First-principles data

According to r2SCANh, ordered In$_{0.4}$Al$_{0.6}$As [Cmc2$_{1}$, #36] has a volume of 24.8 Å³/atom.
According to SevenNet-0 (machine-learned potential), W$_{3}$SiGe$_{5}$ [C2, #5] has a volume of 15.1 Å³/atom.
According to r²SCAN, LaRu$_{4}$Ge$_{6}$ [I$\bar{4}$2m, #121] has a volume of 17.8 Å³/atom.
According to r2SCAN+U, CrTa2O6 [P21/c] has a volume of 11.6 Å³/atom. In the lab, it shows a volume of 11.64 Å³/atom (diffraction).
At the r2SCAN+rVV10 level, M'-yttrium tantalate shows a volume of 12.2 Å³/atom. As measured, it has a volume of 12.25 Å³/atom (diffraction).
At the HSEsol level, Mg$_{3}$Se$_{2}$S [P$\bar{3}$m1, #164] shows a volume of 19.1 Å³/atom.
According to OFR2, covellite cupric sulfide [P6$_{3}$/mmc, #194] has a volume of 16.6 Å³/atom. In experiments on CuS (P63/mmc), the volume is 17.01 Å³/atom (diffraction).
According to N12, In$_{5}$As$_{2}$PSO$_{2}$ [Pmm2, #25] has a volume of 25.5 Å³/atom.
According to r²SCAN, Zr2PtP [P21/m] has a volume of 18.3 Å³/atom.
At the rVV10 level, C$_{4}$H$_{16}$Cl$_{6}$N$_{2}$Pt [Immm, #71] (at 4 GPa) shows a volume of 10.7 Å³/atom.
According to r2SCAN+rVV10, KTl$_{2}$TaSe$_{4}$ [I$\bar{4}$2m, #121] has a volume of 30.7 Å³/atom.
According to r²SCAN, Zn$_{2}$AlPN$_{4}$ [Aem2, #39] has a volume of 10.4 Å³/atom.
At the r²SCAN level, KAuCd2 [Cmcm] shows a volume of 26.1 Å³/atom.
According to OFR2, MnRu [P4/mmm, #123] has a volume of 12.5 Å³/atom.
At the PET-OMAD-S (machine-learned potential) level, BeZnSi$_{2}$As$_{4}$ [I$\bar{4}$2m, #121] shows a volume of 20.0 Å³/atom.
According to PET-MAD-S 1.6 (machine-learned potential), Y4AlCl5 [C2/m] has a volume of 27.5 Å³/atom.